DFT results

compound & symmetry & case & measured & theory & cell volume per atom [Å³ per atom] \\
\hline
Ni$_{5}$S$_{5}$O$_{3}$ & Cm & - & - & r²SCAN & 13.1 \\
Ga$_{2}$Ni$_{9}$Fe & P4/mmm & - & - & r²SCAN & 11.0 \\
PaPdGa4Sn & I4/mmm & - & - & r²SCAN & 19.6 \\
InZn$_{2}$Ba & R3m & - & - & r²SCAN & 27.3 \\
AgAuCa$_{2}$ & Fm-3m & - & - & vdW-DF2 & 26.3 \\
In2Ga5As5Sb2 & R3m & - & - & SevenNet-0 (machine-learned potential) & 27.2 \\
Lu15W8MoO48 & P1 & - & - & HSEsol & 11.7 \\
NdIrSb & I41md & - & - & r²SCAN & 24.3 \\
HfSe$_{3}$ & P2$_{1}$/m & - & - & r2SCAN+D3(BJ) & 23.6 \\
OsNbO4 & P21/c & - & - & r²SCAN & 10.9 \\
Mo & - & ε$_{biax}$ = +0.8% in the (110) plane & unstrained Mo (Im-3m): volume = 15.59 Å³/atom (diffraction) & GGA-PBEsol & 15.5 \\
AlIn$_{2}$CuO$_{5}$ & P-6m2 & - & - & r²SCAN & 12.1 \\
Sc$_{5}$SbSe$_{4}$ & R-3m & - & - & r2SCAN+rVV10 & 21.1 \\
CuMgBa & I4/mmm & - & - & r²SCAN & 31.3 \\
hexagonal TaB$_{2}$ & - & - & volume = 8.93 Å³/atom (diffraction) & r²SCAN & 9.1 \\
In6SnBr8 & R-3 & - & - & r2SCAN+rVV10 & 34.8 \\
zinc blende SiGe & - & +1% [001] uniaxial strain & - & r²SCAN & 21.4 \\
CuKCl$_{2}$F & I4/mcm & - & - & r2SCAN+U & 20.3 \\
V$_{2}$WS$_{2}$Se$_{4}$ & P3m1 & - & - & r2SCAN+D3(BJ) & 20.0 \\
SnPb$_{5}$S$_{3}$Te$_{3}$ & P3m1 & -1.2% [0001] uniaxial strain & - & GGA-PBEsol & 28.7 \\
Ca6Mg5Sn & Cmmm & - & - & r²SCAN & 30.3 \\
IrMo$_{2}$B$_{2}$ & Pnnm & - & volume = 11.20 Å³/atom (diffraction) & r²SCAN & 11.2 \\
GaCoLa & P2$_{1}$/c & - & - & r²SCAN & 20.7 \\
Ag2CuSbS4 & I-4 & - & - & r²SCAN & 22.4 \\